Simulation summary

## NaBeN in Cmce, no. 64
r2SCAN shifted to the HSE06 gap results
computed E_onset − Eg: 0.26 eV
direct absorption onset at α = 10 μm⁻¹: 4.71 eV
direct-transition absorption coefficient α(589 nm): 0.00 per μm
ideal solar cell efficiency η (thickness L = 0.5 μm, direct absorption): 9.0 %

## HZO in Pc, no. 7, nearest-neighbor Ga_Hf–Si_Hf pair, modeled as an ordered alloy
DFT-r2SCAN results
(0/-) charge transition level above the VBM: 0.47 eV

## Mg2Mo3O8 in P63mc, Cr on Mg's site, site 2b at 1/3 2/3 0.44, in the growth that favours it most
r2SCAN with HSE06 band edges results
remark: further charges may be stable
energy of formation for net charge +1 with the electron chemical potential at the VBM: -1.92 eV
energy of formation for net charge 0 with the electron chemical potential at the VBM: 0.42 eV

## As in Pm-3m
rVV10 results
remark: doubtful
bulk elastic modulus: 72 GPa
lab value: As (R-3m): bulk modulus = 41.2 GPa (single crystal, single-crystal X-ray diffraction in helium at room temperature)

## CaZrCl6 in C2/m
r2SCAN+rVV10 results
repeat distance per layer in the bulk: 5.42 angstrom
shortest interlayer contact distance d_min: 3.69 angstrom

## LaTiTeO6 in P312, no. 149
DFT-r2SCAN results
maximum local spin magnetic moment μ_spin within a sphere: 0.20 μ_B

## PNbO4 in I41/a, no. 88
r2SCAN+rVV10 results
average volume per atom: 9.6 A^3/atom

## Na4Pt3O8 in R-3m, no. 166
DFT-r2SCAN results
ρ: 7.07 g cm⁻³
energy above the convex hull of competing phases: 42 meV/atom
cohesive energy per atom: 4.09 eV atom⁻¹

## Li3Ti3V5Co8Si8 (100) surface in Pmm2, no. 25, spin polarization neglected
DFT-r2SCAN results
remark: may be polar
surface energy: 2.59 J/m²

## SrIr2Sn2 in P4/nmm
r2SCAN+rVV10 results
bulk elastic modulus: 121 GPa

## silver copper sulfide in Fddd, no. 70
DFT-r2SCAN results
4d-projected electron count per Ag site in the occupied bands: 9.9
centre of gravity of the occupied Ag 4d states with respect to the top of the valence band: -3.89 eV
3d-projected electron count per Cu site in the occupied bands: 9.7
centre of gravity of the occupied Cu 3d states with respect to the top of the valence band: -2.28 eV
3p-projected electron count per S site in the occupied bands: 5.0
centre of gravity of the occupied S 3p states with respect to the top of the valence band: -3.98 eV

## Li2SrSnO4 in I-42m, no. 121
r2SCAN shifted to the HSE06 gap results
direct absorption onset at α = 1 μm⁻¹: 4.53 eV
computed E_onset − Eg: 0.01 eV
direct absorption onset at α = 10 μm⁻¹: 4.90 eV
direct-transition absorption coefficient α(589 nm): 0.00 per μm
ideal solar cell efficiency η (thickness L = 0.5 μm, direct absorption): 0.0 %

## Pd2In3 in P-3m1, no. 164, As_In defect (6-fold site), on 1 of 18 sublattice sites
BEEF-vdW results
near-Fermi-level density of states (DOS, window half-width ≈ 0.4 eV): 0.322 states/eV per atom

## Pb3Te2Br2 in C2/m, no. 12, (001) biaxial strain, ε = -1.5%
PET-MAD-S 1.6 (machine-learned potential) results
energy relative to the unstrained structure: 2.482 meV/atom
average in-plane stress (tensile positive): -0.689 GPa

## P42/mnm Bi2MgO6(100) on R-3c Al2O3(01-12)
r2SCAN+rVV10 with HSE06 band edges results
CBO (Bi2MgO6 relative to Al2O3): -6.10 eV

## La6Sb3TeSe2 in C2/m, no. 12
r2SCAN+rVV10 results
La 5d partial density of states at the Fermi level per eV per La atom: 0.61
La 4f partial density of states at the Fermi level per eV per La atom: 0.12
Sb 5s partial density of states at the Fermi level per eV per Sb atom: 0.002
Sb 5p partial density of states at the Fermi level per eV per Sb atom: 0.089
Te 5s partial density of states at the Fermi level per eV per Te atom: 0.004
Te 5p partial density of states at the Fermi level per eV per Te atom: 0.065